DFT-r2SCAN run on Sc2TiAs3 (I4/mmm) finished: mean atomic volume = 19.4 A^3/atom
DFT-r2SCAN run on Ba(SeH)F (Amm2) finished: calculated direct gap Eg^dir = 3.22 eV
DFT-r2SCAN run on CsInH4 (F-43m) finished: mean atomic volume = 23.1 A^3/atom
DFT-r2SCAN run on Sc6P2Se3S (C2/m) finished: interband part of Im ε(ω) at a photon energy of 0.5 eV = 24, interband part of Im ε(ω) at a photon energy of 0.75 eV = 5.1, interband part of Im ε(ω) at a photon energy of 1 eV = 4.3, interband part of Im ε(ω) at a photon energy of 1.25 eV = 13, interband part of Im ε(ω) at a photon energy of 1.5 eV = 6.8, interband part of Im ε(ω) at a photon energy of 2 eV = 4.1
PET-OMAD-S (machine-learned potential) run on CdHg2Zn2S5 (R3m) finished: modulus of rigidity (Hill average) = 20.13 GPa, Hill-averaged Young's modulus = 54.61 GPa, C11 = 86.02 GPa, C12 = 49.04 GPa, C13 = 46.51 GPa, C33 = 118.5 GPa
DFT-r2SCAN run on wurtzite-stannite Cu2HgGeS4 (Pmn21), indium substituting for mercury, 1 in 4 finished: lattice parameter a = 7.846 Å, cell length b = 6.509 Å, c lattice constant = 6.291 Å, ⟨d⟩ from the doped site to its 4 NNs = 2.575 Å, relative variation of the volume per atom = 0.903 %
r²SCAN+U+rVV10 run on Na2Mn2Cl7 (C2/m) finished: ΔE to next VB (same spin) = 0.17 eV
DFT-r2SCAN run on Na2MgSn (P63/mmc) finished: mean atomic volume = 27.6 A^3/atom; vs experiment: volume 27.85 Å³/atom (293 K, diffraction)
DFT-PBEsol run on K2SrSnTe4 (I-42m), +1.5% uniaxial strain along [100] finished: frequency of the lowest Γ-point optical mode (negative values denote imaginary frequencies) = 46.61 1/cm
DFT-r2SCAN run on Nb6Sn5 (Immm) finished: 4d orbital population per Nb atom (occupied states) = 4.3, DOS-weighted average of E − EF over occupied Nb 4d states = -2.22 eV, 5s orbital population per Sn atom (occupied states) = 1.3, DOS-weighted average of E − EF over occupied Sn 5s states = -8.09 eV, 5p orbital population per Sn atom (occupied states) = 2.7, DOS-weighted average of E − EF over occupied Sn 5p states = -3.26 eV
r²SCAN shifted to the HSE06 gap run on RbLuO2 (P63/mmc) finished: direct absorption onset at α = 1 μm⁻¹ = 5.20 eV, calculated onset–gap separation (E_onset − E_gap) = 0.04 eV, direct absorption onset at α = 10 μm⁻¹ = 5.65 eV, 589 nm absorption coefficient due to k-conserving transitions = 0.00 per μm, ideal solar cell efficiency for a 0.5 μm thick absorber with direct absorption only = 0.0 %
DFT-r2SCAN run on AgBi2F11 (Ibam) finished: zz component of the Ag electric-field-gradient tensor in its principal axis system = 4.31 ×10²¹ V/m², Ag quadrupolar asymmetry parameter ηQ = 0.63, zz component of the Bi electric-field-gradient tensor in its principal axis system = 38.0 ×10²¹ V/m², Bi quadrupolar asymmetry parameter ηQ = 0.06, magnitude of the Bi quadrupole coupling constant = 388 MHz, highest Bi NQR frequency = 64.6 MHz
DFT-r2SCAN run on HgBeS2 (Pna21) finished: DOS effective mass md* of the conduction band = 0.26 mₑ, effective density of states in the conduction band at 300 K = 3.4e+18 cm^-3, energy difference between the first and second conduction bands = 0.54 eV, hole effective mass = 1.0 mₑ, mdh* = 1.3 mₑ, valence-band effective DOS at 300 K = 3.9e+19 cm^-3
PET-OMat-S (machine-learned potential) run on Ba4Hg (I4/m) finished: modulus of rigidity (Hill average) = 6.08 GPa, Hill-averaged Young's modulus = 15.38 GPa, C11 = 15.97 GPa, C12 = 9.75 GPa, C13 = 5.32 GPa, C33 = 26.21 GPa
DFT-r2SCAN run on ScZr3Ti2 (P-62m) finished: average Bader volume per Sc atom = 13.9 Å3, average Bader volume per Zr atom = 25.2 Å3, average Bader volume per Ti atom = 20.6 Å3
r²SCAN+U run on CaVF6 (P-1) finished: valence-band effective DOS at 300 K = 1.3e+21 cm^-3, ΔE to next VB (same spin) = 2.67 eV, energy separation between the spin-up and spin-down valence-band maxima = 2.72 eV
PBEsol, Reuss's bound at 300 K, on the crystal relaxed again in that run on gamma-CuI finished: bulk modulus B0 = 46 GPa; vs experiment: bulk modulus 36.6 GPa (powder, high-pressure neutron diffraction)
DFT-r2SCAN run on ScMoO4Br (C2/m) finished: mean atomic volume = 19.8 A^3/atom
DFT-PBEsol run on calcite (CaCO3) finished: frequency of the lowest Γ-point optical mode (negative values denote imaginary frequencies) = 103.5 1/cm, orientation-averaged phonon thermal conductivity at 300 K = 3.093 W/(m K), lattice thermal conductivity κ⊥ (normal to c) at 300 K = 3.065 W/(m K), κL along the c axis at 300 K = 3.149 W/(m K), isotopically pure lattice thermal conductivity κ_pure at 300 K, averaged over x, y and z = 3.101 W/(m K); vs experiment: thermal conductivity 4.5 W/(m K) (calcite, ceramic, 298 K), thermal conductivity 4.3 W/(m K) (single crystal, in the basal plane, 273 K), thermal conductivity 5.4 W/(m K) (calcite, single crystal, along c, 273 K)
DFT-HSE06 run on MgInF5 (C2/c) finished: calculated electronic band gap = 7.07 eV
DFT-r2SCAN run on UPb (I41/amd) finished: electronic DOS at the Fermi energy = 0.98 per eV per atom
r²SCAN+rVV10 with HSE06 band edges run on BaMg2Sb2 (P-3m1), native barium interstitial, in the growth that favours it most (remark: further charges may be stable) finished: defect formation energy with EF halfway between the VBM and CBM = 1.63 eV
DFT-r2SCAN run on ordered GeSe1.5S0.5 (Cm) finished: powder d_eff = 2.74 pm/V, maximum SHG coefficient d for parallel pump and harmonic polarizations = 4.63 pm/V, Miller coefficient = 0.032 pm/V
r²SCAN+rVV10 run on K2S5 (P212121) finished: effective hole mass parallel to a = 2.5 mₑ, hole effective mass along [010] = 3.0 mₑ
r²SCAN+rVV10 run on C8H2O3Cl2 (C2/c) finished: mean atomic volume = 12.3 A^3/atom; vs experiment: volume 13.32 Å³/atom (297 K, diffraction)
DFT-r2SCAN run on Y4PtIn (F-43m) finished: bulk modulus B0 = 66 GPa
r²SCAN+rVV10 run on CsRbOs2O8 (C2/m) finished: magnetization M = 0.17 μ_B/atom
DFT-r2SCAN run on Ba2Ag2Zn3 (C2/m) finished: bulk modulus B0 = 37 GPa
r²SCAN+rVV10 run on film of YZn(100) (Pm-3m) on MoN(10-10) (P63mc) finished: separation work = 3.45 J/m2, closest atomic contact across the interface = 2.27 Å, ΔΦ (YZn relative to MoN) = -1.32 eV
DFT-PBEsol run on Ti3Ge4Si2 (C222) finished: frequency of the lowest Γ-point optical mode (negative values denote imaginary frequencies) = 111.7 1/cm, λe-ph = 0.335, mean free path of electrons at 300 K = 8.024 nm
DFT-HSE06 run on Zr2Ti3WC6 (P4/mmm) finished: mean atomic volume = 11.0 A^3/atom
DFT-r2SCAN run on Y2Rh4In3 (Cmce) finished: 5p orbital population per In atom (occupied states) = 2.1, DOS-weighted average of E − EF over occupied In 5p states = -3.02 eV